DFT results

Ca2WN3 (calcium tungsten nitride) (#2); r²SCAN; C11: 131 GPa; C12: 70.2 GPa; C13: 53.4 GPa; C22: 198 GPa; C23: 71.3 GPa; C33: 144 GPa
Pd-Al-In compound Pd9AlIn2 (#71), +1.6% (001) biaxial strain; PET-MAD-S 1.6 (machine-learned potential); strain energy: 4.073 meV per atom; half-trace of the in-plane stress tensor (compression negative): 2.471 GPa
Ba-Fe-Sn compound BaFeSn3 (#107); r²SCAN; net magnetic moment μ: 0.00 Bohr magnetons per atom
AuGa2 on AlGaAs2(110); r²SCAN with HSE06 band edges (remark: this method failed a lab check: a barrier's change between two contacts on one III–V crystal; this method failed a lab check: a barrier's change between two nitrides or other such compounds on Si or Ge); ΦBn: 1.10 eV; ΦBp: 0.64 eV
gamma-TeO2, uniaxial [100] strain of -3.6%; AM05; strain energy: 3.655 meV per atom; uniaxial stress σ (positive in tension): -1.735 GPa
rock-salt NbN(100) on a Bi12GeO20(100) substrate; r²SCAN+rVV10 with HSE06 band edges (remark: this method failed a lab check: a barrier's change between two metals on one substrate); ΦBp: 2.52 eV
Sr-Ag-Ga-Al compound SrAgGa2Al (#119); r²SCAN; Sr-site Vzz: 1.85 ×10²¹ V/m²; Sr-site field-gradient asymmetry parameter: 0.00; absolute value of eQV_zz/h at the strontium nucleus: 13.6 MHz; highest Sr NQR frequency: 2.27 MHz; Ag-site Vzz: -1.88 ×10²¹ V/m²; Ag-site field-gradient asymmetry parameter: 0.00
ZnSO4·H2O (#15); HSE; calculated lowest direct bandgap: 6.71 eV
ZnCaSrSbAs (#36), electrons as charge carriers; r²SCAN+SOC (remark: The undoped crystal's own electrons and holes change the coefficient by 10 μV/K or more up to 10¹⁸ per cm³ at 900 K, and the second set's often at heavier doping and lower temperature too. Those values hang on the gap, and on giving electrons and holes the same relaxation time. r2SCAN usually makes a gap too narrow. HSE06 gives these bands a gap of 0.83 eV); Seebeck coefficient at 900 K and a carrier concentration of 1e+18 cm⁻³: -304 μV K⁻¹; Seebeck coefficient at 900 K and a carrier concentration of 1e+19 cm⁻³: -346 μV K⁻¹; Seebeck coefficient at 900 K and a carrier concentration of 1e+20 cm⁻³: -171 μV K⁻¹; Seebeck coefficient at 900 K and a carrier concentration of 1e+21 cm⁻³: -77 μV K⁻¹
NbC(100)/ZrS3 monolayer; r²SCAN+rVV10 with HSE06 band edges (remark: this method failed a lab check: a barrier's change between two contacts, against spectra); ΦBn: 0.022 eV; ΦBp: 2.002 eV
MnSiB (#11); r²SCAN; resistivity × MFP, worst axis: 150 ×10⁻¹⁶ Ω m²
SnHgCu2STe3 (#8), P = 1.5 GPa; GGA-PBEsol; cell volume per atom: 26.4 Å³/atom
Ni-Ir-Zn compound Ni9IrZn2 (#123); r²SCAN; Zn-site Vzz: 0.37 ×10²¹ V/m²; Zn-site field-gradient asymmetry parameter: 0.00; absolute value of eQV_zz/h at the zinc nucleus: 1.10 MHz; highest Zn NQR frequency: 0.329 MHz
Mg2TaN3 (magnesium tantalum nitride) (#12), missing N atom, Wyckoff 8j, (x, y, z) = (0.25, 0.17, 0.27), defect E_f minimized over growth conditions; r²SCAN with HSE06 band edges (remark: further charges may be stable); charge-state +3 formation energy (EF at the VB maximum): -3.82 eV; charge-state +2 formation energy (EF at the VB maximum): -2.69 eV; charge-state +1 formation energy (EF at the VB maximum): -0.97 eV; charge-state 0 formation energy (EF at the VB maximum): 1.16 eV
NaLuS2(10-14) with a KF(100) overlayer; r²SCAN+rVV10; separation work: 0.463 J m-2; shortest interatomic distance across the interface: 2.10 angstrom; interfacial dipole energy: -2.50 eV
GdRh2Si2 (gadolinium rhodium silicide) (#139); optB86b-vdW; cell length a: 4.051 angstrom; unit cell dimension c: 10.010 angstrom; vs experiment: a = 4.042, c = 9.986 Å (ThCr2Si2-type tetragonal, powder X-ray diffraction)
Hg3TeS2F6 (#164); r²SCAN+rVV10; F-site Vzz: 9.12 ×10²¹ V/m²; F-site field-gradient asymmetry parameter: 0.26
LiO (lithium oxide) (#12), uniaxial [010] strain of -2.4%; r²SCAN; cell volume per atom: 8.6 Å³/atom; vs experiment: unstrained LiO (P63/mmc): volume = 8.37 Å³/atom (diffraction)
K2ZrWN4 (potassium zirconium tungsten nitride) (#82); r²SCAN shifted to the HSE06 gap; refractive index in the long-wavelength limit: 2.26; high-frequency dielectric constant ε∞: 5.10; refractive index at 589 nm: 2.39; optical anisotropy Δn in the long-wavelength limit: 0.010; birefringence value (Δn) at λ = 589 nm: 0.017; Abbe value: 12
Bi(0001)–VB(101) interface; r²SCAN+rVV10; ideal work of separation (W_sep): 1.73 J m-2; work of adhesion (capped at twice the metal surface energy): 0.62 J m-2; Young–Dupré contact angle: 0 degrees; interface spacing: 1.60 angstrom
NaVTcS3 (sodium vanadium technetium sulfide) (#2); r²SCAN; net magnetic moment μ: 0.00 Bohr magnetons per atom
Tl3VSe4 (thallium vanadium selenide) (#217); GGA-PBEsol; static k value: 23.7
ordered inverse spinel TiZn2O4, Ti on the Zn site, 4a site at (0, 0.24, 0); HSE (remark: further charges may be stable); E(+2/+1) - E_VBM: 3.24 eV; E_CBM - E(+2/+1): 0.92 eV
Cu6Sr2Ge2P3 (#139); r²SCAN; L*: 68; a* (CIELAB colour): 0.00; colour coordinate b*: -1; CIE 1976 a,b chroma: 1